| Formula | Symmetry | Case | Method | Volume per atom [Å3/atom] | experiment |
|---|---|---|---|---|---|
| trigonal Zr$_4$Hf$_5$C | P-3m1, no. 164 | - | r2SCAN | 21.1 | - |
| D022 niobium trialuminide | I4/mmm, no. 139 | - | PET-MAD-S 1.6 (machine-learned potential) | 15.8 | - |
| orthorhombic PtNa$_2$S$_2$ | Cmc2$_1$, no. 36 | - | r2SCANh | 19.9 | - |
| monoclinic VLa$_2$LiO$_6$ | P2$_1$/c, no. 14 | - | r2SCAN | 11.7 | - |
| half-Heusler titanium cobalt antimonide | - | - | LDA | 15.9 | - |
| tetragonal BaLi$_2$GeSe$_4$ | I-42m, no. 121 | - | r2SCAN+rVV10 | 25.4 | - |
| orthorhombic InRbBr$_2$ | Amm2, no. 38 | - | r2SCAN+rVV10 | 34.7 | - |
| MgGeN2 | I-42d | - | r2SCAN | 11.7 | - |
| TlReO4 | Cmcm | - | r2SCAN | 20.4 | TlReO4 (P21/c): volume = 18.22 Å³/atom (diffraction) |
| tetragonal MoNb | P4/nmm, no. 129 | (4+4) SL | PBEsol | 16.3 | - |
| zincblende cadmium telluride | - | [110] axis strained uniaxially by +1.6% | MACE-MPA-0 (machine-learned potential) | 37.0 | unstrained CdTe (F-43m): volume = 34.01 Å³/atom (diffraction) |
| spinel sodium molybdate | - | - | r2SCAN+rVV10 | 13.1 | volume = 13.50 Å³/atom (298 K, diffraction) |
| cubic PtNaAs | P2$_1$3, no. 198 | - | r2SCAN | 22.4 | - |
| TiTaRu2 | P-6m2 | - | PET-OMAD-S (machine-learned potential) | 15.0 | - |
| tetragonal TiNbN$_2$ | P4/nmm, no. 129 | - | PBEsol | 9.9 | - |
| tetragonal praseodymium orthophosphate (PrPO$_4$) | I4$_1$/a, no. 88 | spin-paired calculation | r2SCAN+rVV10 | 11.9 | PrPO4 (P21/c): volume = 12.30 Å³/atom (diffraction) |
| AgI3 | C2 | - | r2SCAN+rVV10 | 37.0 | - |
| Na2PbCl4 | I4/mmm | - | r2SCAN | 27.1 | - |
| rhombohedral AlGaLa$_2$O$_6$ | R-3, no. 148 | - | HSE06 | 11.3 | - |
| trigonal ordered Mg$_{0.5}$Zn$_{0.5}$Se | P3m1, no. 156 | - | PET-OMat-S (machine-learned potential) | 25.3 | - |
| monoclinic zinc metaarsenite (ZnAs$_2$O$_4$) | P2$_1$/c, no. 14 | - | r2SCAN+D4 | 14.2 | volume = 14.33 Å³/atom (diffraction) |
| orthorhombic Bi$_3$Ni | Pnma, no. 62 | - | r2SCAN+rVV10 | 26.1 | - |
| tetragonal V$_2$MgH$_7$ | I4mm, no. 107 | - | r2SCAN | 6.5 | - |
| tetragonal dimolybdenum nitride (Mo$_2$N) | P4$_2$/mnm, no. 136 | - | PBEsol | 12.2 | Mo2N (I41/amd): volume = 11.76 Å³/atom (diffraction) |
| antifluorite magnesium germanide | Fm-3m, no. 225 | - | PBEsol | 21.5 | - |
| Ga2SeS | Pnma | - | r2SCAN+D4 | 23.3 | - |
| Ti$_2$CAl MAX phase | P6$_3$/mmc, no. 194 | - | PBEsol | 13.6 | - |
| tetragonal ThLa$_2$O$_4$Se | P4/mmm, no. 123 | - | r2SCAN | 18.4 | - |
| trigonal NiNaIO$_6$ | P312, no. 149 | - | r2SCAN+U | 12.2 | - |
| B2 CuPd | - | biaxial ε$_∥$ = +2.4%, (001) plane | MEAM (force field) | 12.8 | unstrained CuPd (Pm-3m): volume = 13.34 Å³/atom (diffraction) |
| monoclinic TaPbO$_4$ | C2/c, no. 15 | - | r2SCAN+rVV10 | 13.0 | - |
| tetragonal MoBaO$_3$ | P4/mmm, no. 123 | - | r2SCAN+U | 13.6 | - |